First-principles data

Within PBEsol on HSE06 bands+SOC, SrPtH4 (Immm, no. 71) is found to have a mean mobility of electrons over crystal directions at 300 K of 81.89 cm²/(V s). ScInAlN3 (P3m1, no. 156) (+1% biaxial strain in the (0001) plane) was studied in PBEsol on HSE06 bands+SOC, where its mean mobility of electrons over crystal directions at 300 K equals 164.7 cm²/(V s), its electron mobility at 300 K averaged over directions in the strained plane equals 172.2 cm²/(V s), its 300 K electron mobility, perpendicular to the plane of strain equals 149.7 cm²/(V s), its isotropically averaged hole mobility (T = 300 K) equals 84.76 cm²/(V s), its mean mobility of holes parallel to the strained plane at 300 K equals 43.36 cm²/(V s) and its p-type carrier mobility at 300 K, perpendicular to the plane of applied strain equals 167.6 cm²/(V s). wurtzite cadmium(II) selenide was studied in PBEsol on HSE06 bands+SOC, where its mean mobility of electrons over crystal directions at 300 K equals 705.5 cm²/(V s), its basal-plane electron mobility at 300 K equals 696.9 cm²/(V s), its μn (∥ c, T = 300 K) equals 722.8 cm²/(V s), its electron mobility μe in the loading direction at T = 300 K equals 696.9 cm²/(V s), its mean electron mobility transverse to the applied stress at 300 K equals 709.8 cm²/(V s) and its isotropically averaged hole mobility (T = 300 K) equals 37.94 cm²/(V s). Experimentally, it has an electron mobility of 650 cm²/(V s) (hexagonal (α)), an electron mobility of 650 cm²/(V s) (298 K) and a hole mobility of 40 cm²/(V s) (300 K, Hall mobility, Hall effect). Ge5Si (P3m1, no. 156) was studied in PBEsol on HSE06 bands+SOC, where its mean mobility of electrons over crystal directions at 300 K equals 1377 cm²/(V s), its basal-plane electron mobility at 300 K equals 1307 cm²/(V s), its μn (∥ c, T = 300 K) equals 1518 cm²/(V s), its isotropically averaged hole mobility (T = 300 K) equals 1983 cm²/(V s), its hole mobility perpendicular to the c axis at 300 K equals 2259 cm²/(V s) and its 300 K hole mobility along the crystallographic c axis equals 1431 cm²/(V s). carborundum (P42/mnm, no. 136) (-1.6% biaxial strain in the (001) plane) was studied in PBEsol on HSE06 bands+SOC, where its mean mobility of electrons over crystal directions at 300 K equals 1729 cm²/(V s) and its electron mobility at 300 K averaged over directions in the strained plane equals 1944 cm²/(V s). As measured, unstrained SiC (4-layer polytype, P63mc) has an electron mobility of 900 cm²/(V s) (300 K, handbook's upper value for pure samples).